Computed values

intermetallic Zr2NbIn (space group P4/mmm)
functional: PBEsol
θD from the mean sound velocity: 293.3 K

NaBaVF6 (sodium barium vanadium fluoride) (space group P312)
functional: r²SCAN+U
closest V–F contact distance: 1.95 Å
closest Na–F contact distance: 2.26 Å
closest Ba–F contact distance: 2.61 Å

Sc3Ir7B2 (scandium iridium boride) (space group Cmmm)
functional: r2SCAN
mean imaginary part of the interband dielectric function from 800 to 2500 nm: 27

MgO (magnesium oxide) (space group P-6m2)
functional: r2SCAN
cell volume per atom: 9.4 A^3/atom
measured: MgO (Fm-3m): volume 9.35 Å³/atom (300 K, diffraction)

intermetallic Ir4PdGa5 (space group P4/mmm)
functional: r2SCAN
unscreened Drude ħω_p: 5.57 eV
minimum unscreened plasma energy over polarizations: 5.33 eV
lowest-energy plasmon: 20.24 eV
−Re(ε)/Im(ε) at a wavelength of 633 nm: 0.03
solar absorptance of an opaque sample: 42 %
visible light transmittance of a 10 nm film: 34 %

CuSbO3F (space group P-1)
functional: r²SCAN+U
energy above the convex hull: 125 meV atom⁻¹
density: 5.79 g/cm³
SOC-corrected formation energy: -1.436 eV atom⁻¹

a-Ta0.6Zr0.4O2.3/GaN gate stack
functional: r²SCAN with hybrid band edges
remark: a learned potential made the glass
valence band offset (barrier for holes from the semiconductor into the insulator): 1.033 eV

intermetallic MoCuZn2 (space group P4/mmm), spin-orbit: if heavy
functional: r2SCAN
logarithmic average phonon frequency ω_log in r2SCAN, including any spin-orbit correction: 18.3 meV
twice the first moment of the Eliashberg function α²F(ω): 69 meV²

CaAc2VO6 (calcium actinium vanadium oxide) (space group P21/c)
functional: HSE06
computed band-gap energy: 2.82 eV

intermetallic Ta2Fe3Sn (space group P63/mmc)
functional: r²SCAN + SOC
orbital moment per Fe atom (M ∥ c): 0.065 Bohr magnetons
iron orbital moment m_orb for S ∥ a: 0.082 Bohr magnetons

CoSnO3 (cobalt tin oxide) (space group R-3)
functional: r²SCAN+U
remark: without LO-TO splitting
highest phonon wavenumber at q = 0 (without LO–TO splitting): 631 cm⁻¹

Tl3MnSc3S8 (thallium manganese scandium sulfide) (space group R-3m)
functional: r2SCAN
formation energy from the elements: -1.39 eV atom⁻¹

Ga2Al2N3P (space group Pmm2)
functional: PBEsol
lowest optical-branch frequency at the BZ center (negative for an imaginary mode): 134.9 cm⁻¹

K2TiSnO4 (potassium titanium tin oxide) (space group Pmmn)
functional: HSE06
computed band-gap energy: 3.65 eV

SnS2 (space group Fd-3m), temperature: 300
functional: Boltzmann equation in PET-MAD, on a structure that the potential relaxed and DFT didn't
average κL at 300 K (MLIP, BTE): 6.57 W/m·K
maximum directional lattice thermal conductivity κ_lat at T = 300 K (BTE with MLIP force constants): 6.57 W/m·K
lowest directional lattice thermal conductivity at 300 K from the Boltzmann transport equation with a machine-learning interatomic potential: 6.57 W/m·K
lattice thermal conductivity anisotropy ratio κ_max/κ_min at 300 K (BTE, machine-learned potential): 1.00
directionally averaged lattice thermal conductivity κL of the isotopically pure crystal at 300 K from the phonon BTE with an ML potential: 6.71 W/m·K
mean frequency-normalised phonon linewidth at 300 K from MLIP-based Boltzmann transport: 1.90 %
measured: SnS2 (P-3m1): thermal conductivity 3.45 W/(m K) (nanostructure, 16 nm, in the basal plane, 295 K, microfabricated thermoelectric measurement platform)

Pt5NiGe3 (platinum nickel germanide) (space group Amm2), (010) surface plane, 17.3 Å thick film
functional: HISS
computed band-gap energy: 0.00 eV

Al6Se5S (space group P3m1), +3% biaxial strain in the (0001) plane, other dimensions held
functional: EV93
average electron effective mass: 0.57 mₑ

NaHf2(AsO4)3 (space group R-3c), Mo-on-As substitution
functional: r²SCAN with HSE06 band edges
luminescence band width at 300 K for capture of a hole by the defect with charge 0: 0.86 eV

Rb3La2SmS6 (rubidium lanthanum samarium sulfide) (space group C2/m)
functional: r²SCAN+rVV10
Vzz at the La nucleus: 6.35 ×10²¹ V/m²
La-site field-gradient asymmetry parameter: 0.00
magnitude of the La quadrupole coupling constant: 31.6 MHz
highest-frequency La NQR line: 6.78 MHz

intermetallic RhPdGaAl (space group P4mm)
functional: r2SCAN
formation energy from the elements: -0.82 eV atom⁻¹

cuprite Cu2O, Cl-Zn pair (Cl_O–Zn_Cu)
functional: HSE06
remark: the host may rearrange around Cl_O–Zn_Cu(-1); the host may rearrange around Cl_O(-1)
association energy ((Cl_O–Zn_Cu)⁻ formed from Cl_O⁻ + Zn_Cu⁰, positive = bound): 0.88 eV

tetragonal Ca3BN3(110) on top of orthorhombic BaCu2S2(100)
functional: r²SCAN+rVV10 with HSE06 band edges
VBO (film − the substrate): 0.33 eV
CBO (film − the substrate): -0.41 eV

Ag3BiO4 (silver bismuth oxide) (space group Amm2)
functional: HSE06
remark: doubtful: it includes the strain energy of another functional's geometry
formation energy from the elements: -0.10 eV atom⁻¹

Pt8GaAlGe6 (platinum gallium aluminum germanide) (space group Pm)
functional: r2SCAN
incompressibility: 163 GPa

SrB2O4 (space group Pbcn), F-on-O substitution, 8d site (0.09, 0.24, 0.59), growth conditions most favorable to the defect
functional: r²SCAN with HSE06 band edges
defect formation energy ΔHD,q (q = +1, EF = EV): -2.51 eV
defect formation energy ΔHD,q (q = 0, EF = EV): 2.63 eV
defect formation energy ΔHD,q (q = -1, EF = EV): 7.15 eV

intermetallic Rh2AgIn (space group P4/mmm)
functional: PET-OMat-S (machine-learned potential)
lowest optical-branch frequency at the BZ center (negative for an imaginary mode): 128.5 cm⁻¹

WO3 (tungsten oxide) (space group P21/c), interstitial Ru
functional: DD-RSH-CAM
luminescence band width at 300 K for capture of a hole by the defect with charge +3: 0.73 eV

intermetallic Hf3Zr3In2 (space group Pmmm)
functional: r2SCAN
Hf 5d partial density of states at the Fermi level per eV per Hf atom: 0.78
Zr 4d partial density of states at the Fermi level per eV per Zr atom: 0.82
In 5s partial density of states at the Fermi level per eV per In atom: 0.015
In 5p partial density of states at the Fermi level per eV per In atom: 0.20

Cd6Se5Te (space group Pmm2), neutral Te interstitial, 24-atom host supercell
functional: GW (G0W0 from r²SCAN)
computed largest energy gap near the Fermi level: 1.022 eV
computed gap between the highest occupied and lowest unoccupied levels: 1.022 eV

Ag2Pd3Se6 (silver palladium selenide) (space group C2/m)
functional: r2SCAN
Vzz at the Ag nucleus: -2.61 ×10²¹ V/m²
Ag-site field-gradient asymmetry parameter: 0.30

Al6Ge5 (aluminum germanide) (space group R-3c), Al 2p3/2 core level
functional: HSE06
core-level binding energy referenced to the VBM: 73.02 eV

intermetallic Ti3Ir2Au3 (space group P-62m)
functional: r2SCAN
reflectance (λ = 450 nm): 50 %
reflectance (λ = 550 nm): 54 %
reflectance (λ = 633 nm): 54 %
reflectance (λ = 650 nm): 55 %